DFT results

CsRbAg2ZrTe4 (P2), neutral Ag-on-Zr antisite, 36-atom cell | HSE06 | calculated largest gap near E_F: 1.680 eV | calculated gap between the highest occupied and lowest unoccupied levels: 0.236 eV | cell spin magnetic moment: 3 μ_B | largest single-site spin moment (m_max): 0.397 μ_B
double perovskite MgLa2GeO6, Sb substituting for Ge (SbGe), 1/7 substitution | HISS | calculated largest gap near E_F: 4.929 eV | calculated gap between the highest occupied and lowest unoccupied levels: 1.772 eV | cell spin magnetic moment: 1 μ_B | largest single-site spin moment (m_max): 0.246 μ_B
NaPbIrH6 (F-43m, no. 216), In substituting for Pb (InPb), 1/4 substitution | AM05 | calculated largest gap near E_F: 1.168 eV | calculated gap between the highest occupied and lowest unoccupied levels: 0.000 eV
Y3Sc3In2N8 (Pm) | r2SCAN | calculated largest gap near E_F: 0.950 eV | calculated gap between the highest occupied and lowest unoccupied levels: 0.950 eV
Pb3Sn3S4Se2 (P-1, no. 2), neutral S-on-Pb antisite (SPb) (site 2 of 2), periodic cell with 36 atoms | vdW-DF-cx | calculated largest gap near E_F: 0.255 eV | calculated gap between the highest occupied and lowest unoccupied levels: 0.255 eV
Cd5HgSe4Te2 (Cm), neutral Te interstitial, 36-atom cell | HSE06 | calculated largest gap near E_F: 0.886 eV | calculated gap between the highest occupied and lowest unoccupied levels: 0.886 eV
ZrSn4S4Se6 (P3m1, no. 156), neutral S vacancy (VS) (site 3 of 4), periodic cell with 45 atoms | HSE06+D3(BJ) | calculated largest gap near E_F: 1.202 eV | calculated gap between the highest occupied and lowest unoccupied levels: 1.202 eV
Sn3GeSi6 (Cm, no. 8) | HSE06 | calculated largest gap near E_F: 0.414 eV | calculated gap between the highest occupied and lowest unoccupied levels: 0.414 eV
hafnon (HfSiO4), Ir substituting for Si (IrSi), 1/8 substitution | DD-PBE0 | calculated largest gap near E_F: 3.380 eV | calculated gap between the highest occupied and lowest unoccupied levels: 3.380 eV | cell spin magnetic moment: 1 μ_B | largest single-site spin moment (m_max): 0.474 μ_B [measured: undoped HfSiO4 (amorphous): band gap = 6.0 eV]
InSnBr3 (R3c) | HSE12 | calculated largest gap near E_F: 2.301 eV | calculated gap between the highest occupied and lowest unoccupied levels: 2.301 eV
rutile MgF2 (P42/mnm) | HISS | calculated largest gap near E_F: 10.72 eV | calculated gap between the highest occupied and lowest unoccupied levels: 10.72 eV [measured: band gap = 12.4 eV (reflectance)]
Ga2AlP3 (Pm, no. 6), neutral Ga vacancy (VGa) (site 4 of 4), periodic cell with 24 atoms | DD-PBE0 (remark: doubtful: the moment doesn't fit the electron count, so bands are partly filled on this k-mesh) | calculated largest gap near E_F: 1.343 eV | calculated gap between the highest occupied and lowest unoccupied levels: 0.000 eV | cell spin magnetic moment: 0.501 μ_B | largest single-site spin moment (m_max): 0.108 μ_B
Sr3SbBr3 (Pm-3m, no. 221), Bi substituting for Sb (BiSb), 1/4 substitution | B1WC | calculated largest gap near E_F: 2.344 eV | calculated gap between the highest occupied and lowest unoccupied levels: 2.344 eV
GaAl3Sb4 (Cc, no. 9), Mg substituting for Al (MgAl) (site 1 of 3), 1/12 substitution | HSE06 | calculated largest gap near E_F: 1.427 eV | calculated gap between the highest occupied and lowest unoccupied levels: 0.000 eV
SrCuSF (P4/nmm, no. 129) | r²SCAN+D3(BJ)-ATM | calculated largest gap near E_F: 2.119 eV | calculated gap between the highest occupied and lowest unoccupied levels: 2.119 eV [measured: band gap = 3.1 eV]
CaCr2HfO6 (R3, no. 146), Ni substituting for Cr (NiCr) (site 1 of 2), 1/8 substitution | HSE06 (remark: doubtful) | calculated largest gap near E_F: 3.691 eV | calculated gap between the highest occupied and lowest unoccupied levels: 0.000 eV | cell spin magnetic moment: 4 μ_B | largest single-site spin moment (m_max): 2.818 μ_B
CsYZnTe3 (Cmcm, no. 63) | HSE06 | calculated largest gap near E_F: 2.189 eV | calculated gap between the highest occupied and lowest unoccupied levels: 2.189 eV
15R-SiC, Ge substituting for Si (GeSi) (site 5 of 5), 1/35 substitution | r²SCAN+D3(BJ)-ATM (remark: doubtful: the cell isn't fully relaxed) | calculated largest gap near E_F: 2.355 eV | calculated gap between the highest occupied and lowest unoccupied levels: 2.355 eV [measured: undoped SiC (15R, R3m): band gap = 3.0 eV (indirect)]
Ge2Si (Cm, no. 8), neutral Ge-on-Si antisite (GeSi) (site 1 of 4), periodic cell with 72 atoms | GFN1-xTB (tight binding) | calculated largest gap near E_F: 0.208 eV | calculated gap between the highest occupied and lowest unoccupied levels: 0.208 eV
Ag2SnSe3 (Cm, no. 8) | HISS | calculated largest gap near E_F: 1.239 eV | calculated gap between the highest occupied and lowest unoccupied levels: 1.239 eV [measured: Ag2SnSe3 (phase not stated): band gap = 0.81 eV (293 K, photoelectric gap, photoconductivity)]
Rb2CuF5 (P4/mmm, no. 123), neutral Cu vacancy (VCu), periodic cell with 32 atoms | HSE06 (remark: doubtful: the result may have an error that comes from the set-up or the analysis) | calculated largest gap near E_F: 1.276 eV
Au3VSe4 (P-43m, no. 215), neutral vanadium vacancy (Vac_V), periodic cell with 32 atoms | HSE06 (remark: doubtful: the run may have ended in a false, metastable or unconverged electronic or spin state) | calculated largest gap near E_F: 0.956 eV | calculated gap between the highest occupied and lowest unoccupied levels: 0.000 eV
AgSAsO (P21, no. 4) | r2SCAN | calculated largest gap near E_F: 2.105 eV | calculated gap between the highest occupied and lowest unoccupied levels: 2.105 eV
Ba2VN3 (Cmcm, no. 63), neutral Ba vacancy (Vac_Ba), periodic cell with 36 atoms | HSE06 | calculated largest gap near E_F: 0.999 eV | calculated gap between the highest occupied and lowest unoccupied levels: 0.469 eV | cell spin magnetic moment: 2 μ_B | largest single-site spin moment (m_max): 0.400 μ_B